DFT results

## V6NO (R-3), on the lattice of Ti6NO
r2SCAN+rVV10 results
density of states N(E) averaged over approximately EF ± 0.2 eV: 1.114 states/eV per atom

## Ba2CuGe2O7 (P-421m)
r2SCAN and HSE06 results
highest longitudinal piezoelectric constant e: 0.19 C/m2
maximum longitudinal piezoelectric coefficient d33*: 3.3 pC/N
maximum shear piezoelectric coefficient d: 9.0 pC/N
hydrostatic piezoelectric strain coefficient (magnitude): 0.0 pC/N
maximum g33 over all directions: 37.9 mV m/N
largest squared thickness coupling factor: 0.3 %

## SnTiZrPb3O9 (Cm), (010) plane strained biaxially by -1.5%
AM05 results
electron band mass: 0.38 mₑ

## ReRb2I2Br4 (I4/m)
r2SCAN+rVV10 results
main component Vzz of the EFG tensor at Br: 31.7 ×10²¹ V/m²
η of the EFG at Br: 0.04
absolute value of eQV_zz/h at the bromine nucleus: 237 MHz
frequency of the uppermost Br NQR line: 118 MHz

## wurtzite ZnSe (P63mc), at 2 GPa
Stillinger-Weber (force field) results
average volume per atom: 22.1 Å³ per atom
experiment: ZnSe (P63mc) at ambient pressure: volume = 22.39 Å³/atom (diffraction)

## lanthanum nickel indium germanide (La4Ni2InGe4) (C2/m)
r²SCAN results
occupation n_4p per Ge atom: 2.9
EF-referenced center of mass of the occupied Ge 4p partial DOS: -2.33 eV

## MnPSe3 (R-3)
r2SCAN+rVV10 results
bulk modulus K: 30 GPa
experiment: bulk modulus = 35 GPa (powder, high-pressure XRD equation of state)

## intermetallic Ca2Pt3AuSn4 (P-4m2)
r²SCAN results
calcium 3d density of states at the Fermi energy per eV per calcium atom: 0.35
platinum 5d density of states at the Fermi energy per eV per platinum atom: 0.23
gold 5d density of states at the Fermi energy per eV per gold atom: 0.11
tin 5s density of states at the Fermi energy per eV per tin atom: 0.039
tin 5p density of states at the Fermi energy per eV per tin atom: 0.44

## tantalum niobium carbide (Ta4Nb2C5) (C2/m)
PET-OMat-S (machine-learned potential) results
E_f: -0.65 eV atom⁻¹

## Sr3Ag2Al7 (R-3m), (0001) surface, ending in Al over Sr and, on the other side, ending in Sr over 3 Al
r²SCAN results
average surface energy of the two slab faces: 0.84 J m-2
average of the principal surface stresses (mean of both faces, tension positive): 1.5 N/m

## copper nickel lead oxide (Cu2NiPbO4) (P2/m)
TM results
remark: not the ground state
net magnetic moment μ: 0.25 Bohr magnetons per atom

## lithium cobalt bromide (Li6CoBr8) (Fm-3m)
r2SCAN+U results
mean Co spin magnetic moment including the spin polarization it induces: 3 μ_B